Calculated properties

- alpha-SrCr2O4: DFT-r2SCAN paramagnetic Curie–Weiss temperature -246 K
- C8H4Cl2N2 (C2/c): r²SCAN+rVV10 shifted to the HSE06 gap index of refraction at 589 nm along a principal axis tilted 28° from a 1.56, refractive index at 33° from [001] at a wavelength of 589 nm 2.00, refractive index along the b axis at 589 nm 2.46
- YPt6Al (P4/mmm): DFT-r2SCAN ρλ figure of merit along the worst transport axis 14.0 ×10⁻¹⁶ Ω m²
- chalcopyrite ZnGeN2: mBJ m_e* 0.24 m_e
- NbPd9Ga2 (P4/mmm): DFT-r2SCAN interband imaginary permittivity ε″ at 0.5 eV 30, interband imaginary permittivity ε″ at 0.75 eV 35, interband imaginary permittivity ε″ at 1 eV 45, interband imaginary permittivity ε″ at 1.25 eV 42, interband imaginary permittivity ε″ at 1.5 eV 42, interband imaginary permittivity ε″ at 2 eV 39
- SrCaMgSbP (Cmc21): r²SCAN and r²SCAN+rVV10 max. EO coefficient r_ij 2.64 pm/V, largest EO figure of merit n³r 61.1 pm/V, maximum electro-optic figure of merit n³r/ε (ε along the field) 4.03 pm/V
- La2AlVO6 (P2_1/c): r²SCAN+U (remark: without LO-TO splitting) highest phonon wavenumber at q = 0 (without LO–TO splitting) 750 cm-1
- Ba4PtP (P2/m): DFT-HSE06 volume 48.8 Å3/atom
- ordered AlSb0.5As0.5 (P-4m2), C on the As site (C(As)), at the allowed chemical potentials that minimize its formation energy: r²SCAN+rVV10 with HSE06 band edges ΔH_f (E_F = E_VBM + E_g/2) 1.39 eV
- La2Rh4Sb3Te (P-4m2): DFT-r2SCAN logarithmic derivative of the magnetic moment with respect to volume 2.52, bulk modulus 119 GPa
- PbGe3O8 (C2/m): DFT-PBEsol hole eff. mass (directional harmonic avg.) 1.555 m_e
- CaGa2S4 (Cccm), positive charge carriers (holes): HSE06 with spin–orbit coupling max. power factor/τ (T = 300 K) 18 ×10¹⁰ W/(m K² s), max. power factor/τ (T = 600 K) 37 ×10¹⁰ W/(m K² s), max. power factor/τ (T = 900 K) 52 ×10¹⁰ W/(m K² s)
- BeSiSb2 (I-42d), 300 K: r²SCAN+rVV10 median free path ℓ of the phonons that carry heat 310 nm, median group velocity of heat-carrying phonons 2.5 km/s, median lifetime of the phonons responsible for heat conduction 130 ps
- CsLiAg4Bi2 (P3m1): DFT-r2SCAN electronic DOS in a window of about ±0.2 eV centered on the Fermi energy 0.268 states/eV per atom
- B19 TiAu (Pmma), +1.5% biaxial strain in the (001) plane: DFT-HSE06 volume 17.2 Å3/atom [measured: unstrained TiAu (Pm-3m): volume 17.23 Å³/atom (diffraction)]
- Sr2AgAu6Zn (C2/m): DFT-r2SCAN ρλ figure of merit along the worst transport axis 27.9 ×10⁻¹⁶ Ω m²
- La4AgIn12 (Im-3m): DFT-r2SCAN single-crystal elastic constant C11 96.5 GPa, single-crystal elastic constant C12 39.6 GPa, single-crystal elastic constant C44 35.6 GPa
- α-quartz-type GaAsO4 (P3_121), 600 K: DFT-r2SCAN median free path ℓ of the phonons that carry heat 14 nm, median group velocity of heat-carrying phonons 2.3 km/s, median lifetime of the phonons responsible for heat conduction 4.7 ps
- Rb2Pu3AsO12 (P1): DFT-r2SCAN electron effective mass at 10° from [1−10] 3.2 m_e, m_e* (16° from [001]) 11 m_e, electron effective mass at 18° from [11−1] 20 m_e
- SrLa2Re4O12 (Pm): DFT-HSE06 volume 12.8 Å3/atom
- ZnCr5S6 (P-31m), (21-31) surface: DFT-r2SCAN (remark: perhaps lowered by a distortion) E_surf 0.57 J m⁻²
- Mn3Ta2O8 (I41/a): r²SCAN0 theoretical energy band gap 5.07 eV
- CaAu2Ga (P6_3/mmc): DFT-r2SCAN closest Au–Ga contact distance 2.72 Å, closest Ca–Au contact distance 3.04 Å
- In2Ga4PSb5 (Cm): DFT-r2SCAN E_f -0.24 eV per atom